Formula	Space group	Case	Functional	Cell volume per atom [A^3/atom]	observed
Hf2InN	P63/mmc	-	r2SCAN+rVV10	16.6	-
AgBeSiP5	I-4, No. 82	-	HSEsol	17.4	-
RbNbO3	R3m	-	DFT (PBEsol)	13.4	RbNbO3 (P-1): volume = 17.24 Å³/atom (diffraction)
Pt3Be	P4/mmm	-	DFT (r2SCAN)	13.3	-
LiGaSiTe4	I-4, No. 82	-	DFT (r2SCAN)	31.3	-
D022-TiGa3	-	-	PET-OMAD-S (machine-learned potential)	15.2	volume = 15.75 Å³/atom (diffraction)
alpha-tin	-	+1% uniaxial strain along [111]	PET-OMat-S (machine-learned potential)	37.0	unstrained Sn (Fd-3m): volume = 34.19 Å³/atom (diffraction)
LaSiI	P-3m1	-	r2SCAN+rVV10	30.5	-
TaNb2GaB4	P-6m2, No. 187	-	DFT (r2SCAN)	11.2	-
CaNiBN	P4/nmm, No. 129	-	DFT (r2SCAN)	11.7	-
LiRhZr2S6	R-3, No. 148	-	r2SCAN+rVV10	20.1	-
L12 ScAl3	Pm-3m	-	DFT (PBE)	17.3	-
Li7PbSi2	Cmmm, No. 65	-	DFT (r2SCAN)	15.8	-
CsBiS2	R-3m, No. 166	-	r2SCAN+rVV10	30.1	-
orthorhombic cesium lead chloride	Pnma, No. 62	-	DFT (r2SCAN)	35.6	CsPbCl3 (Pm-3m): volume = 35.22 Å³/atom (diffraction)
EuYbAs	R3m	-	DFT (r2SCAN)	33.8	-
CsInP2	P21, No. 4	-	r2SCAN+rVV10	30.7	-
Al2PAs	P-4m2	-	DFT (PBE)	22.2	-
SrMgSnS4	I-4, No. 82	-	DFT (PBE)	26.5	-
MnGeTe3	Cc, No. 9	-	r2SCAN+rVV10	31.8	-
fluorite-type lutetium dihydride	-	-	DFT (PBEsol)	10.2	volume = 10.62 Å³/atom (diffraction)
Li3Hg	Fm-3m, No. 225	-	DFT (PBE)	17.5	volume = 17.65 Å³/atom (diffraction)
lead chloride iodide	Pnma, No. 62	-	r2SCAN+rVV10	30.1	-
orthorhombic strontium uranate	-	-	DFT (r2SCAN)	14.9	-
BN	F-43m	+1.5% biaxial strain in the (001) plane	PBE+D3	6.0	unstrained BN (F-43m): volume = 5.91 Å³/atom (diffraction)
TiNb	Pm-3m, No. 221	-	MACE-MPA-0 (machine-learned potential)	17.6	-
Na5VS4Cl2	Amm2	-	r2SCAN+rVV10	23.9	-
chromium sulfide bromide	Pmmn, No. 59	-	DFT (r2SCAN)	23.5	-
GaAlP2	P-4m2, No. 115	+2% biaxial strain in the (001) plane	GFN1-xTB (tight binding)	22.3	-
Ti3Al2C4	R-3m, No. 166	-	DFT (r2SCAN)	10.6	-
WCo5P3	Amm2, No. 38	-	DFT (r2SCAN)	11.2	-
epsilon-titanium hydride	I4/mmm, No. 139	-	DFT (PBEsol)	7.0	volume = 7.25 Å³/atom (diffraction)